crystal; space group; system; method; cell volume per atom [A^3/atom]; measured
Sr2Pd3ZnAl4; P-4m2; -; r2SCAN meta-GGA; 20.2; -
ordered Ge0.5Si2.5N4; F-43m; -; PET-OMAD-S (machine-learned potential); 8.5; -
SrIr3Si7; R-3c; -; r2SCAN meta-GGA; 15.6; -
Pu2O3; P-3m1; -; r2SCAN meta-GGA; 14.7; volume = 15.10 Å³/atom (diffraction)
Hg5ZnSe5Te; Pmm2; -; PET-OMAD-S (machine-learned potential); 28.6; -
La6As5Se; C2/m; -; r2SCAN+rVV10; 29.2; -
CsGaGe28P4; F-43m; -; HSE06 hybrid DFT; 25.4; -
RbTmBeS3; Cmcm; -; r2SCAN meta-GGA; 24.1; -
ordered Zn0.5Hg0.5S0.25Se0.75; P3m1; biaxially strained by +2.4% in the (0001) plane; HSE06 hybrid DFT; 26.2; -
CaAl4As4S; Pmm2; -; r2SCAN meta-GGA; 23.1; -
Rb2Ba3Sr8Te12; R-3m; -; vdW-DF-cx; 38.8; -
Pd2Cu13; P-1; -; GFN1-xTB (tight binding); 13.9; -
TiCoPtIn; F-43m; -; r2SCAN meta-GGA; 15.6; -
Ba2YK5S6; C2/m; -; r2SCAN meta-GGA; 34.5; -
chalcopyrite-type ZnSnSb2; -; -; DFT (PBEsol); 31.1; -
Ca2RhF8; C2/m; -; r2SCAN meta-GGA; 13.4; -
CeAuSi; P-6m2; -; r2SCAN meta-GGA; 22.7; -
Li2USeS2; C2/m; -; r2SCAN meta-GGA; 21.1; -
VNi2; Cmcm; -; r2SCAN+rVV10; 11.1; VNi2 (Immm): volume = 11.57 Å³/atom (diffraction)
ordered Cu2Sn0.5Ge0.5S3; Cm; biaxially strained by +2% in the (100) plane; r2SCAN meta-GGA; 19.6; -
La3RhGa3; C2/m; -; r2SCAN meta-GGA; 25.1; -
r-BN; R3m; -; r2SCAN+rVV10; 8.8; BN (F-43m): volume = 5.91 Å³/atom (diffraction)
CdZn3As2I2; C2; -; HSE06 hybrid DFT; 29.5; -
AgIn3As2Te2; P-4m2; -; r2SCAN+rVV10; 30.7; -
KBiGe2Cl8; P-1; -; r2SCAN+rVV10; 29.4; -
CdZn2Bi2; P-3m1; -; r2SCAN meta-GGA; 26.0; -
ScCu2In; P63/mmc; -; r2SCAN meta-GGA; 16.6; ScCu2In (Fm-3m): volume = 16.09 Å³/atom (diffraction)
ordered CdGeAs0.5P1.5; C2; uniaxially strained by +2% along [100]; r2SCAN meta-GGA; 23.3; -
ordered Ta2.5Nb2.5Mn; Pmm2; Pmm2 ordering, 41% unlike pairs; DFT (PBEsol); 16.3; -
CoScF5; C2/c; -; r2SCAN+U; 13.5; -
W3Au; Pm-3n; uniaxially strained by -0.8% along [111]; HSE06 hybrid DFT; 16.0; -
HfMo2Be9; R-3m; -; r2SCAN meta-GGA; 10.2; -